Calculated properties

formula; space group; case; functional; remark; result; measured
BPSe2S2; P-4; pH: 7; a Pourbaix diagram (r²SCAN+rVV10, with tabulated energies of ions and oxides); -; "driving force to decompose in water at pH 7 and 0 V 0.99 eV per atom; share of its atoms other than O and H that dissolve or leave as gas at pH 7 and 0 V 100 %; volume of the solids with oxygen that it turns into at pH 7 and 0 V, over its own 0.0"; -
RbNaAs2; C2221; -; r²SCAN+rVV10; -; volume 30.3 Å³ per atom; -
CrO; P4₂/mmc, #131; -; r²SCAN+U; -; "largest atomic moment 2.87 μB; magnetisation 0.00 T; lead of parallel spins over the best other order -275 meV per magnetic atom"; -
AlNSc₃; Pm3̄m, #221; -; DFT-PBEsol; -; "density 3.497 g/cm³; mean distance to the nearest neighbour 2.366 Å; lattice constant a 4.371 Å; mean distance from the Al site to its 12 nearest neighbours 3.091 Å"; a = 4.4 Å (cubic)
Bi2MgTe4; R-3m; -; DFT-r2SCAN; -; net moment 0.00 μB per atom; -
N₂TaV; Imm2, #44; -; DFT-PBEsol; -; lowest optical phonon at the zone centre (negative if imaginary) 286.5 cm⁻¹; -
tetragonal double perovskite O₆Sr₂WZn; -; -; DFT-r2SCAN; -; "density 6.93 g/cm³; energy above competing phases -11 meV/atom; cohesive energy 5.72 eV/atom"; -
Ba₃F₂Si₃; Cmcm, #63; -; DFT-r2SCAN; -; net moment 0.00 μB per atom; -
Cl₉Rb₃Sb₂; P3̄m1, #164; -; r²SCAN+rVV10; -; energy of formation -1.65 eV per atom; -
Al₂GaP₃; I4̄m2, #119; under uniaxial strain of +1.6% in the [001] direction; DFT-PBEsol; -; "lowest optical phonon at the zone centre (negative if imaginary) 106.8 cm⁻¹; mean lattice thermal conductivity at 300 K 38.44 W/(m K); lattice thermal conductivity across the c axis at 300 K 42.69 W/(m K); mean lattice thermal conductivity at 300 K with a single isotope of each element 39.23 W/(m K)"; -
C₂NbZr; P4/mmm, #123; -; DFT-PBEsol; -; bulk modulus 276 GPa; -
ScTeI; Pmmn; -; vdW-DF3-opt2; -; volume 32.9 Å³ per atom; -
gamma-GeMg₂O₄; -; +2.25% (001) biaxial strain; DFT-PBEsol; doubtful; hole mass (harmonic mean over directions) 0.888 m_e; -
EuAgBi; P63/mmc; -; DFT-r2SCAN; -; net moment 2.33 μB per atom; -
CsLiO₆Ta₂; Fm3̄m, #225; -; SevenNet-l3i5 (machine-learned potential); -; lowest optical phonon at the zone centre (negative if imaginary) -195.4 cm⁻¹; -
F₆Pb₂Zn; Cm, #8; -; DFT-HSE06; -; computed band gap 6.03 eV; -